DFT results

Cu2NbO8Sr2Y [P4/mmm, #123] was studied in DFT (r2SCAN), where its elastic shear modulus equals 78.3 GPa, its modulus of elasticity equals 200 GPa, its Poisson's ratio σ equals 0.28, its mass density equals 5.83 g/cm3, its bulk modulus B equals 141 GPa and its A^U equals 0.95. Within DFT (r2SCAN), BBaPd4 [P6/mmm, #191] is found to have an elastic shear modulus of 45.9 GPa, a modulus of elasticity of 122 GPa, a Poisson's ratio σ of 0.33, a mass density of 9.17 g/cm3, a bulk modulus B of 116 GPa and an A^U of 0.19. Cu4P10Si [R3m, #160] was studied in DFT (r2SCAN), where its elastic shear modulus equals 63.8 GPa, its modulus of elasticity equals 153 GPa, its Poisson's ratio σ equals 0.20, its mass density equals 3.94 g/cm3, its bulk modulus B equals 86.0 GPa and its A^U equals 0.46. (NO)(IF5)(NO3) [P-1] was studied in r2SCAN+rVV10, where its elastic shear modulus equals 8.7 GPa, its modulus of elasticity equals 22.3 GPa, its Poisson's ratio σ equals 0.28, its mass density equals 3.30 g/cm3, its bulk modulus B equals 16.3 GPa and its A^U equals 1.3. C2NiPa [P4/nmm, #129] was studied in DFT (r2SCAN), where its elastic shear modulus equals 132 GPa and its modulus of elasticity equals 335 GPa. Au2BaGe2 [I4/mmm, #139] was studied in DFT (r2SCAN), where its elastic shear modulus equals 25.2 GPa, its modulus of elasticity equals 67.4 GPa, its Poisson's ratio σ equals 0.33, its mass density equals 9.64 g/cm3, its bulk modulus B equals 68.0 GPa and its A^U equals 0.38. Hf3InN [Cmcm, #63] was studied in DFT (r2SCAN), where its elastic shear modulus equals 84 GPa and its modulus of elasticity equals 212 GPa. Within r2SCAN+rVV10, S35TcW18 [P3m1, #156] is found to have an elastic shear modulus of 42 GPa and a modulus of elasticity of 103 GPa. C4H6N4 [C2/c, #15] was studied in r2SCAN+rVV10, where its elastic shear modulus equals 5.0 GPa, its modulus of elasticity equals 13.6 GPa, its Poisson's ratio σ equals 0.37, its mass density equals 1.55 g/cm3, its bulk modulus B equals 14.0 GPa and its A^U equals 4.1. Within r2SCAN+rVV10, B2Ir9La4 [P-3m1, #164] is found to have an elastic shear modulus of 80 GPa and a modulus of elasticity of 211 GPa. Within DFT (r2SCAN), Ge2NiRuY [I-4m2, #119] is found to have an elastic shear modulus of 71.8 GPa, a modulus of elasticity of 184 GPa, a Poisson's ratio σ of 0.28, a mass density of 7.84 g/cm3, a bulk modulus B of 140 GPa and an A^U of 0.22. In3Sc4Zr [I4/mmm, #139] was studied in DFT (r2SCAN), where its elastic shear modulus equals 34.5 GPa, its modulus of elasticity equals 89.7 GPa, its Poisson's ratio σ equals 0.30, its mass density equals 5.67 g/cm3, its bulk modulus B equals 74.6 GPa and its A^U equals 2.9. Within DFT (r2SCAN), Ge4La2Rh3Sc [P-4m2, #115] is found to have an elastic shear modulus of 38.9 GPa, a modulus of elasticity of 105 GPa, a Poisson's ratio σ of 0.35, a mass density of 7.75 g/cm3, a bulk modulus B of 118 GPa and an A^U of 0.34. Within DFT (r2SCAN), Cr3TiS6 [P-31c] is found to have an elastic shear modulus of 53 GPa and a modulus of elasticity of 128 GPa. B4NbTa2 [Immm, #71] was studied in DFT (r2SCAN), where its elastic shear modulus equals 224 GPa, its modulus of elasticity equals 538 GPa, its Poisson's ratio σ equals 0.20, its mass density equals 11.4 g/cm3, its bulk modulus B equals 301 GPa and its A^U equals 0.13. In experiments on MnTe (P63/mmc), the density is 6 g/cm³ (hexagonal, 298 K) and the bulk modulus is 54 GPa. In experiments on MnTe (F-43m), the Young's modulus is 34 GPa (film, nanoindentation on the). α-MnTe [P63/mmc] was studied in DFT (r2SCAN), where its elastic shear modulus equals 25.0 GPa, its modulus of elasticity equals 65.0 GPa, its Poisson's ratio σ equals 0.30, its mass density equals 6.19 g/cm3, its bulk modulus B equals 54.1 GPa and its A^U equals 0.03. La2OSb [P4/nmm, #129] was studied in r2SCAN+rVV10, where its elastic shear modulus equals 36.9 GPa, its modulus of elasticity equals 95.6 GPa, its Poisson's ratio σ equals 0.30, its mass density equals 6.72 g/cm3, its bulk modulus B equals 77.8 GPa and its A^U equals 1.3. Cs2Se3V [C2/m, #12] was studied in r2SCAN+rVV10, where its elastic shear modulus equals 7 GPa and its modulus of elasticity equals 18 GPa. AlPtSc [Pnma, #62] was studied in DFT (r2SCAN), where its elastic shear modulus equals 36 GPa and its modulus of elasticity equals 100 GPa. GaNi2 [C2/m, #12] was studied in DFT (r2SCAN), where its elastic shear modulus equals 77.8 GPa, its modulus of elasticity equals 206 GPa, its Poisson's ratio σ equals 0.32, its mass density equals 9.12 g/cm3, its bulk modulus B equals 192 GPa and its A^U equals 1.4. Ge4Ho3Pd4 [Immm, #71] was studied in DFT (r2SCAN), where its elastic shear modulus equals 65.1 GPa, its modulus of elasticity equals 167 GPa, its Poisson's ratio σ equals 0.28, its mass density equals 9.94 g/cm3, its bulk modulus B equals 125 GPa and its A^U equals 0.05. AgF8La2 [C2/m, #12] was studied in DFT (r2SCAN), where its elastic shear modulus equals 19.9 GPa, its modulus of elasticity equals 50.4 GPa, its Poisson's ratio σ equals 0.27, its mass density equals 4.90 g/cm3, its bulk modulus B equals 27.7 GPa and its A^U equals 5.8. GaPr2 [Pnma, #62] was studied in DFT (r2SCAN), where its elastic shear modulus equals 17.5 GPa and its modulus of elasticity equals 47 GPa. Within DFT (r2SCAN), Ga5La3O14Zr [P321, #150] is found to have an elastic shear modulus of 48 GPa and a modulus of elasticity of 128 GPa. Within DFT (r2SCAN), IrO4Ru [Cmmm, #65] is found to have an elastic shear modulus of 107 GPa, a modulus of elasticity of 284 GPa, a Poisson's ratio σ of 0.33, a mass density of 9.39 g/cm3, a bulk modulus B of 278 GPa and an A^U of 3.4. Within DFT (r2SCAN), AlFe2Rh4Zn [P4/mmm, #123] is found to have an elastic shear modulus of 112 GPa, a modulus of elasticity of 286 GPa, a Poisson's ratio σ of 0.28, a mass density of 9.64 g/cm3, a bulk modulus B of 216 GPa and an A^U of 0.16. AsGeIn2Li [R3m, #160] was studied in r2SCAN+rVV10, where its elastic shear modulus equals 33 GPa and its modulus of elasticity equals 82 GPa. Within DFT (r2SCAN), Ge2HoNi [Cmcm, #63] is found to have an elastic shear modulus of 43.6 GPa, a modulus of elasticity of 116 GPa, a Poisson's ratio σ of 0.33, a mass density of 8.84 g/cm3, a bulk modulus B of 111 GPa and an A^U of 0.58. Within DFT (r2SCAN), CoFePd2 [P4/mmm, #123] is found to have an elastic shear modulus of 69.3 GPa, a modulus of elasticity of 184 GPa, a Poisson's ratio σ of 0.33, a mass density of 10.1 g/cm3, a bulk modulus B of 180 GPa and an A^U of 2.9. Ca4Pd2Pt [R-3m, #166] was studied in DFT (r2SCAN), where its elastic shear modulus equals 21.9 GPa, its modulus of elasticity equals 57.0 GPa, its Poisson's ratio σ equals 0.30, its mass density equals 5.50 g/cm3, its bulk modulus B equals 47.7 GPa and its A^U equals 0.37. GaPt2Sn [P21/m, #11] was studied in DFT (r2SCAN), where its elastic shear modulus equals 54.7 GPa, its modulus of elasticity equals 146 GPa, its Poisson's ratio σ equals 0.33, its mass density equals 13.2 g/cm3, its bulk modulus B equals 135 GPa and its A^U equals 1.3. Within DFT (r2SCAN), Al2FeMgRh4 [P4/mmm, #123] is found to have an elastic shear modulus of 110 GPa, a modulus of elasticity of 277 GPa, a Poisson's ratio σ of 0.26, a mass density of 8.38 g/cm3, a bulk modulus B of 193 GPa and an A^U of 0.02.